Computed values

[r2SCAN+U shifted to the HSE06 gap] monoclinic Li4SnVO6 (space group C2): refractive index at 589 nm (at 38° from c) = 1.91, refractive index at 589 nm (along b) = 2.02, refractive index at 589 nm (at 19° from a) = 2.08
[r²SCAN] cubic CeIr2Zn20 (space group Fd-3m): formation energy = -0.2 eV/atom
[HSE] Y7Ta3O18 (space group P-1): computed least direct gap = 4.73 eV, computed band gap with spin-orbit coupling = 4.53 eV, computed least direct gap with spin-orbit coupling = 4.69 eV
[GGA-PBEsol] rhombohedral MnPSe3 (space group R-3): computed band gap = 0.7 eV [lab value: optical gap 2.27 eV (at an unstated temperature, by optical absorption)]
[r2SCAN+rVV10] monoclinic KIn5Te8 (space group C2/m): mean Bader basin volume (K) = 24.4 Å³, mean Bader basin volume (In) = 21.5 Å³, mean Bader basin volume (Te) = 43.3 Å³
[r2SCAN with HSE06 band edges] ZrO2 covered by Al3Ir (remark: a learned potential made the glass; doubtful): hole barrier = 4.25 eV
[r²SCAN] ZrMo5Ge2 (space group P-4m2): formation energy = -0.2 eV/atom
[r²SCAN] PtAg4Au7 (space group P-1): formation energy = -0.1 eV/atom